{"compound": "In4AuPdBa2", "space_group": "#38", "method": "DFT (r2SCAN)", "intraband plasma frequency [eV]": 3.80, "root-mean-square Fermi velocity [×10⁵ m/s]": 5.46, "ρλ [×10⁻¹⁶ Ω m²]": 19.9, "lowest Drude plasma frequency [eV]": 3.32, "max. plasma freq. [eV]": 4.03, "resistivity scaling figure of merit ρλ for the best axis [×10⁻¹⁶ Ω m²]": 17.6}
{"compound": "NaCl-type CaTe", "method": "PBE0", "calculated bandgap [eV]": 2.99, "measured": "optical gap = 4.1 eV"}
{"compound": "Co9Cr2Ti", "space_group": "#160", "method": "DFT (r2SCAN)", "cell volume per atom [A^3/atom]": 11.2}
{"compound": "Lu2YF3Br6", "space_group": "#12", "system": "uniaxial strain ε = -1% along [001]", "method": "rVV10", "E_strain [meV atom⁻¹]": 0.306, "tension-positive uniaxial stress [GPa]": -0.352}
{"compound": "GaZnAgSe3", "space_group": "#8", "system": "(010) surface plane, 8.0 Å thick film", "method": "N12-SX", "calculated bandgap [eV]": 2.47}
{"compound": "ZnGa2Te3S", "space_group": "P1", "system": "electrons", "method": "HSE06 + spin-orbit coupling", "peak relaxation-time-normalized power factor at 300 K [×10¹⁰ W/(m K² s)]": 6.6, "peak relaxation-time-normalized power factor at 600 K [×10¹⁰ W/(m K² s)]": 24, "peak relaxation-time-normalized power factor at 900 K [×10¹⁰ W/(m K² s)]": 44}
{"compound": "BiHf2", "space_group": "#139", "method": "r2SCAN+rVV10", "cell volume per atom [A^3/atom]": 22.9}
{"compound": "NiTe2", "space_group": "#166", "method": "r2SCAN+rVV10", "cell volume per atom [A^3/atom]": 23.7, "measured": "NiTe2 (P-3m1): volume = 22.94 Å³/atom (diffraction)"}
{"compound": "ordered W0.5Mo0.5Te2", "space_group": "#187", "method": "r2SCAN+rVV10", "one-dimensional rms displacement of W atoms at 0 K [Å]": 0.030, "one-dimensional rms displacement of Mo atoms at 0 K [Å]": 0.034, "one-dimensional rms displacement of Te atoms at 0 K [Å]": 0.034}
{"compound": "NbTiCrO6", "space_group": "#102", "method": "r2SCAN+U and HSE06", "remark": "has imaginary modes", "high-frequency relative permittivity": 5.71, "refractive index n": 2.39, "birefringence": 0.173, "electronic zero-frequency reflectivity R(0)": 0.168, "electronic contribution to the polarizability [Å³ per formula unit]": 14.1, "highest polar LO phonon frequency [cm⁻¹]": 817}
{"compound": "Ca2TiMoO6", "space_group": "P-1", "method": "r2SCAN+U", "average self-force constant of Ca [N/m]": 117, "average self-force constant of Ti [N/m]": 308, "average self-force constant of Mo [N/m]": 452, "average self-force constant of O [N/m]": 186}
{"compound": "Sb2TeSe2", "space_group": "#166", "method": "r2SCAN+rVV10", "calculated min. direct gap (incl. SOC) [eV]": 0.35}
{"compound": "ScAgTe2", "space_group": "#113", "method": "r2SCAN+rVV10", "ΔE(VB1–VB2) [eV]": 0.16}
{"compound": "ordered Sn0.5Ge0.4375Si0.0625", "space_group": "#1", "system": "substitutional As on the Sn site (site 3 of 8), substituted fraction x = 1/16", "method": "vdW-DF-cx", "remark": "doubtful: it includes the strain energy of another functional's geometry", "substitution energy E_sub [eV]": 0.46}
{"compound": "Ba2B2O5", "space_group": "#14", "method": "DFT (r2SCAN)", "electron effective mass at 5° from the normal to the ab plane [mₑ]": 0.53, "effective mass of electrons along the crystallographic b axis [mₑ]": 0.59, "electron mass 5° off the a-axis [mₑ]": 0.66}
{"compound": "PtTeSe/MoTeS heterobilayer", "method": "r2SCAN+rVV10 with HSE06 band edges", "band offset CBM(PtTeSe) − CBM(MoTeS) [eV]": 0.177}